Simulation summary

[SOGGA11] Sr2Ag2MgO2Se2 (I4/mmm): computed direct gap E_g,dir = 1.071 eV
[DFT (r2SCAN)] SrPt2 (Fd-3m): room-temperature resistivity = 26.0 micro-ohm cm
[r²SCAN, against HSE06's band edges] Ba7Sr5Mo4N16 (P21), As on Mo's site: donor transition level below the conduction band minimum = 1.81 eV, defect acceptor level above the valence band edge = 1.25 eV, deepest defect level measured from the nearest band edge = 1.25 eV
[DFT (r2SCAN)] Ca2MgRh2In3 (Cm): number of electrons in occupied 4d states per Rh atom = 8.7, occupied Rh 4d band center relative to the Fermi level = -2.00 eV, number of electrons in occupied 5s states per In atom = 1.3, occupied In 5s band center relative to the Fermi level = -5.71 eV, number of electrons in occupied 5p states per In atom = 2.5, occupied In 5p band center relative to the Fermi level = -2.49 eV
[hybrid DFT (HSE06)] LiFeGeO4 (R3): ΔH_f = -1.88 eV per atom
[DFT (r2SCAN)] CaCO3 (calcium carbonate) (P321): largest electro-optic tensor element r_ij = 1.47 pm/V, max. electro-optic FOM (n³r) = 6.40 pm/V, maximum electro-optic figure of merit n³r/ε (ε along the field) = 0.72 pm/V
[r²SCANh] GaAl2N3 (Cm): computed direct gap E_g^dir = 4.69 eV, computed E_g (with SOC) = 4.68 eV, calculated density = 4.30 g/cc, ΔE vs. competing phases = 6 meV per atom [lab value: GaAl2N3 (alloy, P63mc): band gap 4.87 eV (film, optical transmittance and reflectance)]
[r²SCAN+rVV10] Sc2S3 (P21/m): volume per atom = 21.1 A^3/atom
[DFT-LDA] K2NaIrH6 (Fm-3m), -1.6% biaxial strain parallel to (110): energy relative to the unstrained structure = 1.835 meV per atom, average in-plane stress (tensile positive) = -1.382 GPa
[hybrid DFT (HSE06)] LaGd3O4Br4 (Amm2): computed direct gap E_g^dir = 5.55 eV
[r²SCAN+rVV10] CsK2PtO2 (Pnnm): first-neighbor distance r(Pt–O) = 1.93 Å, first-neighbor distance r(K–O) = 2.53 Å, first-neighbor distance r(Cs–O) = 3.16 Å
[hybrid DFT (HSE06)] Sb3TeS (P2/m), (1+1) SL: computed bandgap = 0.00 eV
[r²SCAN+rVV10] NbIrSe4 (Pmn21): E_exf = 22.6 meV Å⁻², energy per atom required to isolate a layer from the bulk = 80 meV per atom, monolayer ionization energy = 5.35 eV
[HSE06 + spin-orbit coupling] CsLaS2 (R-3m), hole carriers: Seebeck coefficient S at T = 300 K and doping concentration 1e+18 cm⁻³ = 656 μV/K, Seebeck coefficient S at T = 300 K and doping concentration 1e+19 cm⁻³ = 460 μV/K, Seebeck coefficient S at T = 300 K and doping concentration 1e+20 cm⁻³ = 281 μV/K, Seebeck coefficient S at T = 300 K and doping concentration 1e+21 cm⁻³ = 127 μV/K
[hybrid DFT (HSE06)] Nb4Ir5Zn (P4/mmm): electronic DOS in a window of about ±0.2 eV centered on the Fermi energy = 0.640 states/eV per atom
[DFT (r2SCAN)] GaAl2P2As (Imm2): compression modulus = 85 GPa
[DFT (r2SCAN)] MoO3 (molybdic anhydride) (Cmcm) (remark: without LO-TO splitting): top zone-centre optical mode = 963 1/cm [lab value: MoO3 (Pnma): highest zone-centre phonon 996 cm⁻¹ (298 K, b_u Mo-O1 stretch, infrared spectroscopy)]
[DFT (r2SCAN)] BaRhSn5 (P4/mmm): D(E_F) = 0.27 per eV per atom
[DFT (r2SCAN)] MgAlO(PO4) (P21/c): specific heat at constant volume at 298 K = 0.776 kJ/(kg K)
[DFT (r2SCAN)] LaZn4Ga2 (Cmmm): compression modulus = 81 GPa
[hybrid DFT (HSE06)] HfTi3Rh4As4 (P-43m): maximum zone-centre vibrational frequency of the computational cell = 286.8 1/cm, TiRhAs–HfRhAs mixing energy (F-43m endmembers as reference) = 8.164 meV per atom
[DFT (r2SCAN)] Y2HfO5 (Pnma): cohesive energy including spin-orbit coupling = 7.39 eV per atom
[DFT (r2SCAN)] La3CoCu (P-1): plasma frequency = 2.27 eV, root-mean-square Fermi velocity = 2.48 ×10⁵ m/s, product of resistivity and mean free path = 25.5 ×10⁻¹⁶ Ω m², minimum plasma frequency = 2.15 eV, maximum Drude plasma frequency = 2.38 eV, ρλ product along the best axis = 23.1 ×10⁻¹⁶ Ω m²
[DFT (r2SCAN)] YZr4N4 (310) (I4/m): meta-GGA (r2SCAN) adsorption energy for *H = -0.81 eV, *OH adsorption energy ΔE from r2SCAN = -2.13 eV, difference in adsorption energy (H minus OH) at the r2SCAN level = 1.32 eV